{"formula": "tetragonal La2FeRhSi2", "sg": "P-4m2", "xc": "DFT (r2SCAN)", "mean atomic volume [Å3/atom]": 21.0}
{"formula": "KAlP2", "sg": "C2221", "xc": "hybrid DFT (HSE06)", "mean atomic volume [Å3/atom]": 24.7}
{"formula": "cubic Co3NiSi8", "sg": "Pm-3m", "case": "+1.5% (110) biaxial strain", "xc": "GFN1-xTB (tight binding)", "mean atomic volume [Å3/atom]": 14.1}
{"formula": "rhombohedral La2RuOs3", "sg": "R-3m", "xc": "r²SCAN+rVV10", "mean atomic volume [Å3/atom]": 19.0}
{"formula": "rhombohedral In2B2Al3As7", "sg": "R3m", "case": "-1% (0001) biaxial strain", "xc": "DFT (PBEsol)", "mean atomic volume [Å3/atom]": 21.4}
{"formula": "Mo3PN4", "sg": "R3m", "xc": "r²SCAN+rVV10", "mean atomic volume [Å3/atom]": 10.4}
{"formula": "hexagonal FeCoPt2Ni2", "sg": "P-6m2", "case": "external pressure of 2 GPa", "xc": "DFT (r2SCAN)", "mean atomic volume [Å3/atom]": 12.6}
{"formula": "orthorhombic TiRuAl", "sg": "Amm2", "case": "+3% uniaxial deformation along [001]", "xc": "PET-OMAD-S (machine-learned potential)", "mean atomic volume [Å3/atom]": 15.2}
{"formula": "orthorhombic thallium oxychloride", "sg": "Pmmn", "xc": "HSE06+D3", "mean atomic volume [Å3/atom]": 21.3}
{"formula": "OsCoSn4", "sg": "I422", "xc": "DFT (PBEsol)", "mean atomic volume [Å3/atom]": 18.6}
{"formula": "monoclinic CeNd5N6", "sg": "C2/m", "xc": "DFT (r2SCAN)", "mean atomic volume [Å3/atom]": 16.9}
{"formula": "orthorhombic BaYCuTe3", "sg": "Cmcm", "xc": "DFT (PBEsol)", "mean atomic volume [Å3/atom]": 29.9, "lab value": "volume = 30.44 Å³/atom (diffraction)"}